First-principles data

Q: What does DFT (r2SCAN) give for orthorhombic ZrY₂S₅ (space group Pnma) (absolute temperature 300 K)?
A: The cubic anharmonic force as a percentage of the harmonic force at classical thermal displacements is 16, the percent of heat-carrying phonon scattering due to four-phonon processes is 3 and the percentage of lattice thermal conductivity from wave-like tunnelling is 11.

Q: What does hybrid DFT (HSE06) give for monoclinic Gd₃B₂O₆F₃ (space group C2/c)?
A: The theoretical bandgap is 7.36 eV.

Q: What does DFT-PBEsol give for a (100)-oriented tetragonal ZrScS surface (space group P4/nmm) (5.4-Å-thick slab)?
A: The surface energy is 1.43 J m-2.

Task: estimate the DFT-PBEsol result for orthorhombic ordered LiTa₀.₅Nb₀.₅O₃ (space group Imm2) (remark: without LO-TO splitting).
Answer: highest phonon wavenumber at q = 0 (without LO–TO splitting) 954 cm⁻¹

Task: estimate the DFT (r2SCAN) result for trigonal Zn₂BeTe₃ (space group P3m1).
Answer: frequency of the lowest Γ-point optical mode (negative values denote imaginary frequencies) 41.85 cm⁻¹

Q: What does DFT-PBEsol give for tetragonal Ti₂LaBaO₆ (space group P4/mmm) (at p = 10 GPa)?
A: The cell volume per atom is 11.7 A^3/atom.

Q: What does hybrid DFT (HSE06) give for rhombohedral ordered Cd₀.₂Zn₀.₈Se (space group R3m) (under biaxial strain of -2.25% in the (0001) plane, other dimensions fixed)?
A: The theoretical lowest direct band-gap energy E_dir is 1.952 eV, the strain energy per atom is 11.12 meV per atom and the mean in-plane normal stress in the tension-positive convention is -3.426 GPa.
As measured, Cd0.2Zn0.8Se (alloy, zincblende, F-43m) has a band gap of 2.37 eV (film, 300 K, spectroscopic ellipsometry).

Task: estimate the DFT-PBEsol result for Ta2WMo (space group P4/mmm) (remark: without LO-TO splitting).
Answer: highest phonon wavenumber at q = 0 (without LO–TO splitting) 240 cm⁻¹

Task: estimate the DFT (r2SCAN) result for Y2Ag2In3 (space group C2/m).
Answer: elastic constant C46 -0.9 GPa

Task: estimate the DFT (r2SCAN) result for tetragonal Ca₁₄NaB₅N₁₅ (space group P4).
Answer: formation enthalpy -1.21 eV atom⁻¹

Q: What does DFT (r2SCAN) give for tetragonal Al₂TiSc (space group P4/mmm)?
A: The 450 nm reflectance is 47 %, the 550 nm reflectance is 52 %, the 633 nm reflectance is 53 % and the 650 nm reflectance is 53 %.

Task: estimate the DFT (r2SCAN) result for hexagonal Hg₃AsS₄Br (space group P6₃mc).
Answer: highest longitudinal-optic (LO) polar mode frequency 383 cm⁻¹

Q: What does r2SCAN with HSE06 band edges give for an Oᵢ center in cubic Zn₄B₆O₁₃ (space group I4̄3m)?
A: The no-phonon line energy for hole trapping by the defect in charge state -1 is 3.16 eV, the Franck–Condon shift for hole capture at charge -1 is 1.90 eV, the photoluminescence peak energy for radiative recombination of a valence-band hole with the defect in charge state -1 is 1.26 eV and the FWHM at 300 K of the luminescence from hole capture by a centre of charge -1 is 0.78 eV.

Q: What does DFT (r2SCAN) give for rhombohedral Ru₂O₃F₃ (space group R3̄)?
A: The shear modulus G is 54.3 GPa, the Young's modulus E is 132 GPa, the transverse contraction ratio is 0.22, the calculated density is 5.10 g/cm^3, the bulk modulus (K) is 78.7 GPa and the universal anisotropy index A^U is 2.9.

Q: What does hybrid DFT (HSE06) give for Mg7Br12 (space group R-3)?
A: The theoretical bandgap is 2.72 eV.

Q: What does hybrid DFT (HSE06) give for tetragonal Nb₃Rb₅OF₁₈ (space group I4cm)?
A: The theoretical minimum vertical gap between the valence and conduction bands is 6.16 eV and the theoretical Eg^SOC is 6.12 eV.